{"formula": "rhombohedral CrMoCl6", "sg": "R3", "xc": "r2SCAN+U", "calculated least direct gap [eV]": 2.34}
{"formula": "rhombohedral La3SbO3F3", "sg": "R-3m", "xc": "HSE06", "calculated least direct gap [eV]": 2.48}
{"formula": "tetragonal TaBO4 (tantalum borate)", "sg": "I4_1/a", "xc": "HSE06", "calculated least direct gap [eV]": 4.92}
{"formula": "stibioclaudetite (SbAsO3)", "sg": "P21/c", "xc": "HSE06", "calculated least direct gap [eV]": 4.59}
{"formula": "trigonal CsTa(PO4)2", "sg": "P-3", "xc": "r2SCAN", "calculated least direct gap [eV]": 4.21}
{"formula": "orthorhombic BaCu2SnSe4 (CBTSe)", "sg": "Ama2", "xc": "HSE06", "calculated least direct gap [eV]": 1.54, "calculated band gap with spin-orbit coupling [eV]": 1.47, "measured": "band gap = 1.72 eV (orthorhombic)"}
{"formula": "tetragonal Rb3PdH3", "sg": "P4/mmm", "xc": "HSE06", "calculated least direct gap [eV]": 2.30}
{"formula": "orthorhombic Ti3Pt4Sb4", "sg": "Amm2", "xc": "HSE06", "calculated least direct gap [eV]": 1.24}
{"formula": "rhombohedral HfTi2Se3S3", "sg": "R3", "xc": "HSE06", "calculated least direct gap [eV]": 1.12}
{"formula": "monoclinic LuTiO3I", "sg": "C2/m", "xc": "HSE06", "calculated least direct gap [eV]": 2.89}
{"formula": "hexagonal Be3N2 (beryllium nitride)", "sg": "P6_3/mmc", "xc": "HSE06", "calculated least direct gap [eV]": 6.19, "density [g/cm³]": 2.72, "energy above competing phases [meV/atom]": 33, "measured": "density = 2.71 g/cm³ (β, hexagonal, theoretical (X-ray) density); Be3N2 (Ia-3): band gap = 3.8 eV (film, ellipsometry)"}
{"formula": "hexagonal YMg2ZnN3", "sg": "P6_3/mmc", "xc": "r2SCAN", "calculated least direct gap [eV]": 1.32}